{"compound": "Cr2FeGaN", "space_group": "P4/mmm", "system": "-1.2% biaxial strain parallel to (001)", "method": "r2SCAN", "volume per atom [Å3/atom]": 12}
{"compound": "Cd16Hg8Mg8SSe31", "space_group": "Cm", "method": "HSEsol", "volume per atom [Å3/atom]": 27}
{"compound": "Br8H2NpRb", "space_group": "P-1", "method": "r²SCAN+rVV10", "magnitude of C_Q(H) [MHz]": 0.125, "highest H NQR frequency [MHz]": 0.094}
{"compound": "RuTe2", "space_group": "Pa-3", "system": "electrons", "method": "r²SCAN + SOC", "remark": "The undoped crystal's own electrons and holes change the coefficient by 10 μV/K or more up to 10¹⁸ per cm³ at 300 K, up to 10¹⁹ at 600 K and up to 10¹⁹ at 900 K, and the second set's often at heavier doping and lower temperature too. Those values hang on the gap, and on giving electrons and holes the same relaxation time. r2SCAN usually makes a gap too narrow. HSE06 gives these bands a gap of 0.72 eV", "thermoelectric power at 300 K and a carrier density of 1e+18 cm⁻³ [uV/K]": -315, "thermoelectric power at 300 K and a carrier density of 1e+19 cm⁻³ [uV/K]": -148, "thermoelectric power at 300 K and a carrier density of 1e+20 cm⁻³ [uV/K]": -42}
{"compound": "NiTe2", "space_group": "Pa-3", "method": "r2SCAN", "shear modulus (VRH average) [GPa]": 37.07, "polycrystalline Young's modulus (Hill) [GPa]": 96.60, "elastic stiffness coefficient c11 [GPa]": 132.7, "elastic stiffness coefficient c12 [GPa]": 56.05, "elastic stiffness coefficient c44 [GPa]": 36.25, "Poisson's ratio (Hill)": 0.303}
{"compound": "BaFeO8P2", "space_group": "C2/m", "method": "r²SCAN+U", "nearest-neighbour bond length d(P–O) [Å]": 1.52, "nearest-neighbour bond length d(Fe–O) [Å]": 1.90, "nearest-neighbour bond length d(Ba–O) [Å]": 2.78}
{"compound": "GeNaSe3V", "space_group": "P2_1/m", "method": "r²SCAN + SOC", "spin-only saturation magnetization μ₀M_s [T]": 0.17}
{"compound": "GeHgLi2Se4", "space_group": "I-42m", "system": "temp. 300 K", "method": "r²SCAN+rVV10", "phonon thermal conductivity along the a axis [W/(m·K)]": 1.9, "LTC along the b-axis [W/(m·K)]": 1.9, "κ_lat (c axis) [W/(m·K)]": 1.3}
{"compound": "AuRbTe", "space_group": "P6_3/mmc", "method": "HSE06", "calculated energy gap [eV]": 0.0}
{"compound": "MnPSe3", "space_group": "C2/m", "system": "temp. 600 K", "method": "r²SCAN+rVV10", "cutoff frequency for 50% of the phonon heat transport [1/cm]": 35, "cutoff frequency for 90% of the phonon heat transport [1/cm]": 74}
{"compound": "NOZr3", "space_group": "R-3", "method": "MACE-MPA-0 (machine-learned potential)", "elastic stiffness coefficient c44 [GPa]": 84.93, "Poisson's ratio (Hill)": 0.304, "longitudinal wave speed c_L in a polycrystal [km/s]": 6.639, "aggregate shear-wave velocity V_S [km/s]": 3.522, "Θ_D (elastic) [K]": 477.8}
{"compound": "Ca6N5Ru", "space_group": "Cmcm", "method": "r2SCAN", "average volume of calcium atoms by Bader partitioning [Å^3]": 13.8, "average volume of ruthenium atoms by Bader partitioning [Å^3]": 25.3, "average volume of nitrogen atoms by Bader partitioning [Å^3]": 20.3}
{"compound": "BaFe2Se3", "space_group": "Pnma", "method": "r²SCAN+D4", "calculated energy gap [eV]": 1.1, "experiment": "band gap 0.25 eV (single crystal, 300 K, optical conductivity onset from reflectivity)"}
{"compound": "CuPd", "space_group": "P-6m2", "method": "HSE06", "mean density of states in a window of roughly ±0.2 eV centred on E_F [states/eV per atom]": 0.332, "average Fermi velocity [10⁵ m/s]": 8.051}
{"compound": "CuIn2Sr8", "space_group": "C2/m", "method": "r2SCAN", "average volume of strontium atoms by Bader partitioning [Å^3]": 28.7, "average volume of copper atoms by Bader partitioning [Å^3]": 66.3, "average volume of indium atoms by Bader partitioning [Å^3]": 71.9}
{"compound": "LaS(100) [Fm-3m]/La2O2Te(103) [I4/mmm] junction", "method": "r²SCAN+rVV10", "shortest distance across the interface [Å]": 2.44, "interface dipole barrier [eV]": -0.267}
{"compound": "Ag2Se3Zr", "space_group": "P1", "method": "r²SCAN shifted to the HSE06 gap", "index of refraction at 589 nm along a principal axis tilted 49° from a": 4.09, "principal refractive index at 589 nm (axis inclined 44° to c)": 4.19, "refractive index at 589 nm for light polarized at 13° to b": 4.51}
{"compound": "AuMgO6Pt2", "space_group": "Cmmm", "method": "r2SCAN", "remark": "metallic, and in good metals electrons carry most of the heat", "bulk modulus divided by modulus of rigidity": 3.57, "longitudinal speed of sound [km/s]": 5.14, "S-wave velocity V_S [km/s]": 2.32, "mean sound velocity v_m [km/s]": 2.62, "Debye temperature θ_D [K]": 344, "κ_min [W/(m·K)]": 1.1}
{"compound": "moncheite (PtTe2)", "method": "r²SCAN+rVV10", "compressive thermal stress along a per unit temperature rise in a fixed cell at 300 K [MPa/K]": 2.0, "b-axis thermal pressure coefficient at 300 K [MPa/K]": 2.0, "compressive thermal stress along c per unit temperature rise in a fixed cell at 300 K [MPa/K]": 1.5}
{"compound": "AlIn5Sb6", "space_group": "Pmm2", "method": "optB88-vdW", "remark": "doubtful: it includes the strain energy of another functional's geometry", "enthalpy of formation [eV/atom]": -0.1}
{"compound": "CuPtSi", "space_group": "F-43m", "method": "r2SCAN", "Pt 5d partial density of states at the Fermi level per eV per Pt atom": 0.35, "Cu 3d partial density of states at the Fermi level per eV per Cu atom": 0.13, "Si 3p partial density of states at the Fermi level per eV per Si atom": 0.45}
{"compound": "NiRhIn2", "space_group": "P4/mmm", "method": "r2SCAN", "bulk modulus B [GPa]": 153}
{"compound": "La2Mo2N5", "space_group": "P4/mmm", "method": "r2SCAN", "bulk modulus B [GPa]": 201}
{"compound": "In2PdYb", "space_group": "Cmcm", "method": "r2SCAN", "interband ε_2 at 0.5 eV": 112, "interband ε_2 at 0.75 eV": 42, "interband ε_2 at 1 eV": 28, "interband ε_2 at 1.25 eV": 26, "interband ε_2 at 1.5 eV": 23, "interband ε_2 at 2 eV": 15}